Simulation summary

Formula & Space group & System & Functional & Sommerfeld coefficient [mJ/(mol K²)] & lab value \\
\hline
CuLi2NiO4 & P2/m, No. 10 & - & PBEsol+DMFT & 27.512 & - \\
CN2Ta2Ti & Ama2, No. 40 & - & PBEsol+DMFT & 6.114 & - \\
Co3NiS6 & R-3 & - & PBEsol+DMFT & 17.54 & - \\
C2GeMn6Si & I-42m, No. 121 & +1% (001) biaxial strain & PBEsol+DMFT & 211.2 & - \\
AlCoRh & Fmmm, No. 69 & - & PBEsol+DMFT & 41.55 & - \\
MnSi2 & I4/mmm, No. 139 & (001) face, 7.3 Å thin film & PBEsol+DMFT & 15.657 & - \\
MoSe6SnZr & P3m1, No. 156 & - & PBEsol+DMFT & 5.490 & - \\
CoGaPtSc & F-43m, No. 216 & - & PBEsol+DMFT & 29.316 & - \\
C2NbTa & P-6m2, No. 187 & - & PBEsol+DMFT & 4.716 & - \\
AlHfRu2 & R-3m, No. 166 & - & PBEsol+DMFT & 9.084 & - \\
V3Cr5C4O4 & Cm & - & PBEsol+DMFT & 74.94 & - \\
C2Hf4N3Ti & Immm, No. 71 & (001) face, 7.9 Å thin film & PBEsol+DMFT & 10.32 & - \\
As2LaMgNi2 & P-3m1, No. 164 & - & PBEsol+DMFT & 8.676 & - \\
1T-CoTe2 & - & - & PBEsol+DMFT & 3.855 & CoTe2 (Pnnm): Sommerfeld coefficient = 12.45 mJ/(mol K²) (below 7 K, from the heat capacity, on a single crystal) \\
LaRh2Si2 & I4/mmm, No. 139 & - & PBEsol+DMFT & 7.465 & - \\
NNiSiY & - & (100) thin film, ca. 7 Å thick, in the ordered crystal's own setting, outermost Ni sites occupied by Fe & PBEsol+DMFT & 26.664 & - \\
Co2Ni9As & P4/mmm & -0.8% biaxial strain in the (001) plane & PBEsol+DMFT & 239.4 & - \\
FeB-type SiTi & Pnma, No. 62 & shear strain of +4.5% between the [010] and [001] directions & PBEsol+DMFT & 1.344 & - \\
BaRh3Zn2 & P6/mmm, No. 191 & under biaxial strain of -3.6% in the (0001) plane, other dimensions fixed & PBEsol+DMFT & 11.928 & - \\
CGa2Ti6 & P4/mmm, No. 123 & - & PBEsol+DMFT & 32.958 & - \\
HfPV & P-62m, No. 189 & - & PBEsol+DMFT & 12.864 & - \\
Au4Ni3 & I4/mmm, No. 139 & uniaxial strain ∥ [100]: +1.2% & PBEsol+DMFT & 34.538 & - \\
Co2LiSi & Fm-3m, No. 225 & - & PBEsol+DMFT & 4.768 & - \\
Ti2TaAl5 & Pmmm & - & PBEsol+DMFT & 8.560 & - \\